Computed values

Task: estimate the HSE06 with spin–orbit coupling result for electron carriers in Bi2Ge2O7 in C2/m.
Answer: Seebeck coefficient at 900 K and a carrier concentration of 1e+18 cm⁻³ -570 μV K⁻¹, Seebeck coefficient at 900 K and a carrier concentration of 1e+19 cm⁻³ -372 μV K⁻¹, Seebeck coefficient at 900 K and a carrier concentration of 1e+20 cm⁻³ -186 μV K⁻¹ and Seebeck coefficient at 900 K and a carrier concentration of 1e+21 cm⁻³ -62 μV K⁻¹

Q: What does DFT-r2SCAN give for Dy5Ni2In4 in Pbam?
A: The Dy-5d N(EF) per eV per Dy atom is 0.80, the Ni-3d N(EF) per eV per Ni atom is 0.29, the In-5s N(EF) per eV per In atom is 0.030 and the In-5p N(EF) per eV per In atom is 0.38.

Task: estimate the r2SCAN+rVV10 result for CdI2Cl3 in P-1.
Answer: E_f -0.73 eV atom⁻¹

Task: estimate the DFT-HSE06 result for TbMn2O5 in Pbam (remark: 4f levels left out).
Answer: calculated electronic band gap 3.08 eV
As measured, it has an optical gap of 1.7 eV (approximate, ellipsometry).

Q: What does r2SCAN+rVV10 give for the In3SbS6(001) surface in P21/m (S-terminated, with In, S and In beneath)?
A: The E_surf is 0.47 J/m^2.

Q: What does DFT-r2SCAN give for C15 PrPt2?
A: The cell volume per atom is 19.7 Å3/atom.
Measurements on it find a volume of 19.09 Å³/atom (diffraction).

Task: estimate the DFT-r2SCAN result for Pt6ZnIn in P4/mmm.
Answer: C11 291 GPa, C12 197 GPa, C13 195 GPa, C33 288 GPa, C44 92.2 GPa and C66 92.9 GPa

Q: What does r2SCAN+rVV10 give for C10H13BrO4S in P-1?
A: The formation energy relative to the convex hull is 228 meV per atom, the E_coh is 4.55 eV atom⁻¹ and the ρ_calc is 1.84 g/cc.

Q: What does r2SCAN+U give for Tl4CdPu3O12 in Im-3m?
A: The on-site magnetic moment m_Pu is 2.01 μ_B.

Task: estimate the DFT-r2SCAN result for the KBe4P3(211) surface in P-43m.
Answer: E_surf 0.43 J/m^2

Task: estimate the DFT-PBEsol result for Rb3K3TeS2Se3 in R3 (+1.5% uniaxial strain along [1-100]).
Answer: ΔE vs. the undeformed cell 0.533 meV per atom and tension-positive uniaxial stress 0.323 GPa

Q: What does r2SCAN+rVV10 give for pyrochlore Lu2Ge2O7 in Fd-3m?
A: The ρ_calc is 8.59 g/cc, the energy above the convex hull of competing phases is -65 meV per atom and the E_coh is 6.30 eV atom⁻¹.

Task: estimate the DFT-r2SCAN result for La3RhAg in Pnma.
Answer: cell volume per atom 29.2 Å3/atom

Q: What does HSE06 with spin–orbit coupling give for AlAs0.625Sb0.375/In0.875Ga0.125As on InP(001)?
A: The conduction-band edge of In0.875Ga0.125As above that of AlAs0.625Sb0.375 is -0.969 eV, the valence-band edge of AlAs0.625Sb0.375 above that of In0.875Ga0.125As is -0.184 eV, the calculated bandgap of AlAs0.625Sb0.375 is 1.523 eV and the calculated bandgap of In0.875Ga0.125As is 0.369 eV.

Task: estimate the DFT-HSE06 result for MgHfZn in I4mm.
Answer: calculated electronic band gap 0.00 eV

Task: estimate the DFT-r2SCAN result for ScAgAl in P-6m2.
Answer: basal-plane ρλ 14.93 10⁻¹⁶ Ω m² and product of resistivity and electron mean free path along the c direction 6.866 10⁻¹⁶ Ω m²

Q: What does r2SCAN+rVV10 give for CsNa2BiBr6 in R3?
A: The zz component of the Cs electric-field-gradient tensor in its principal axis system is 5.74 ×10²¹ V/m², the electric field gradient asymmetry η at the cesium nucleus is 0.00, the magnitude of e²qQ/h at the Cs site is 0.476 MHz, the frequency of the uppermost Cs NQR line is 0.102 MHz, the zz component of the Bi electric-field-gradient tensor in its principal axis system is -4.35 ×10²¹ V/m² and the electric field gradient asymmetry η at the bismuth nucleus is 0.00.

Q: What does r2SCAN+D4 give for a sheet of CuF3 in C2/m (2 layers)?
A: The cleavage energy is 0.20 J/m^2.

Q: What does Stillinger-Weber (force field) give for Hg6Zn3Cd3Se4Te8 in C2?
A: The bulk modulus is 49 GPa.

Task: estimate the r2SCAN+rVV10 result for amorphous tin gallium aluminum oxide (Sn0.4Ga0.36Al0.24O1.7) (remark: a learned potential made the glass; this method failed its lab check; its conductivities tend to be low).
Answer: AF thermal conductivity at 300 K 0.863 W/(m·K) and thermal diffusivity (300 K) 0.343 mm²/s

Q: What does rVV10 give for Ni3Bi in I4/mmm (remark: doubtful: it includes the strain energy of another functional's geometry)?
A: The E_f is 0.25 eV atom⁻¹.

Task: estimate the DFT-HSE06 result for C9H15NO7S in P1.
Answer: calculated smallest direct gap 7.02 eV and calculated band-gap energy (incl. SOC) 6.92 eV

Task: estimate the r2SCAN+rVV10 result for Na2LiSnBr6 in R3.
Answer: distance between the nearest lithium and bromine atoms 2.68 angstrom, distance between the nearest tin and bromine atoms 2.76 angstrom and distance between the nearest sodium and bromine atoms 2.89 angstrom

Q: What does HSE06+BSE give for ε-MoO3 (-1.5% equibiaxial strain in (001))?
A: The exciton binding energy (lowest direct state) is 0.791 eV, the EX (lowest bright state) is 3.023 eV, the energy at which optical absorption first reaches 10 per micrometre is 3.233 eV, the R at 589 nm is 18.64 % and the real refractive index (589 nm) is 2.519.
In the lab, unstrained MoO3 (Pnma) shows a refractive index of 2.3.

Q: What does DFT-r2SCAN give for Ca2RhPt3 in R-3m (under +4.5% shear between [1-100] and [0001])?
A: The calculated electronic band gap is 0.00 eV.

Q: What does DFT (LDA) give for a freestanding sheet of C3N2H4I in C2/m (number of layers: 2)?
A: The cleavage energy is 0.27 J/m^2.

Q: What does DFT-r2SCAN give for Ba2Mg2Zn15 in R-3m?
A: The Ba 5p electron count per atom (filled states) is 6.0, the Ba 5p-band center vs. EF (occupied states) is -13.24 eV, the Zn 3d electron count per atom (filled states) is 10 and the Zn 3d-band center vs. EF (occupied states) is -7.49 eV.

Q: What does DFT-r2SCAN give for the H-vacancy pair (H(i)–Va(N)) in BN in F-43m (remark: v_N–H_i can rearrange into a lower defect)?
A: The (0/+) CTL above the VBM is 2.89 eV.

Q: What does DFT-r2SCAN give for K2Cu2(SO4)3 in P212121?
A: The formation energy relative to the convex hull is 0.0 meV per atom, the E_coh is 4.31 eV atom⁻¹ and the ρ_calc is 3.05 g/cc.

Task: estimate the DFT-r2SCAN result for CaAu2In in P63/mmc.
Answer: unit-cell edge length a 4.739 angstrom and c 9.135 angstrom

Task: estimate the DFT-PBEsol result for BaSnF6 in Fm-3m (ε_biax = +1.6% in the (001) plane, all other strains zero).
Answer: lowest zone-centre optic mode frequency (negative when imaginary) 40.38 cm^-1, mean electronic dielectric constant ε∞ 1.869, static refractive index n(0) averaged over directions 1.367 and birefringence Δn (ne − no) 0.004

Q: What does r2SCAN+rVV10 give for amorphous aluminum titanium oxide (Al0.5Ti0.5O1.75) (remark: a learned potential made the glass)?
A: The Cahill-Watson-Pohl minimum thermal conductivity at T = 300 K is 1.4 W/(m·K), the high-temperature amorphous limit of thermal conductivity (Cahill–Pohl) is 1.8 W/(m·K), the compressional wave velocity is 7.40 km/s and the transverse elastic wave velocity is 3.96 km/s.